DFT results

We ran r2SCAN on RbTaO2(OH)2 (P31m) and found that its mean atomic volume is 12.2 Å³ per atom.
When K2H (P-3m1) is calculated with r2SCAN+rVV10, the mean atomic volume is 36.5 Å³ per atom.
When MoAs4 (C2/c) is calculated with r2SCAN, the mean atomic volume is 19.8 Å³ per atom.
We ran r2SCAN on Ti3Pd2Si3 (Cmcm) and found that its mean atomic volume is 15.0 Å³ per atom.
In experiments on BaFCl (P4/nmm), the volume is 23.25 Å³/atom (diffraction). We ran r2SCAN on matlockite-type BaFCl (P4/nmm) and found that its mean atomic volume is 23.3 Å³ per atom.
Measurements on unstrained Ca3NSb (Pm-3m) find a volume of 22.87 Å³/atom (diffraction). We ran PBE+D3 on antiperovskite Ca3NSb (uniaxial [001] strain of +1.2%) and found that its mean atomic volume is 22.6 Å³ per atom.
We ran SevenNet-l3i5 (machine-learned potential) on TaNbC (P3m1) and found that its mean atomic volume is 14.2 Å³ per atom.
When PbAl2C2 (P-3m1) is calculated with PBEsol, the mean atomic volume is 14.1 Å³ per atom.
When NCl5 (R3m) is calculated with r2SCAN+D3, the mean atomic volume is 25.5 Å³ per atom.
In experiments on Li (Im-3m) at ambient pressure, the volume is 21.63 Å³/atom (293 K, diffraction). We ran PBE on bcc Li (P = 3 GPa) and found that its mean atomic volume is 17.2 Å³ per atom.
When K2AuSb (Cmcm) is calculated with HSEsol, the mean atomic volume is 33.1 Å³ per atom.
When Sr3Co(CN)3 (P63/m) is calculated with r2SCAN, the mean atomic volume is 17.6 Å³ per atom.
When BaMg3S4 (I-42m) is calculated with r2SCANh, the mean atomic volume is 24.0 Å³ per atom.
We ran PBEsol on La5ThTl2 (P4/mmm) and found that its mean atomic volume is 30.4 Å³ per atom.
We ran r2SCAN on Sc2Ag (Pnma) and found that its mean atomic volume is 21.7 Å³ per atom.
When KFeBO4 (P21/c) is calculated with r2SCAN+U, the mean atomic volume is 15.4 Å³ per atom.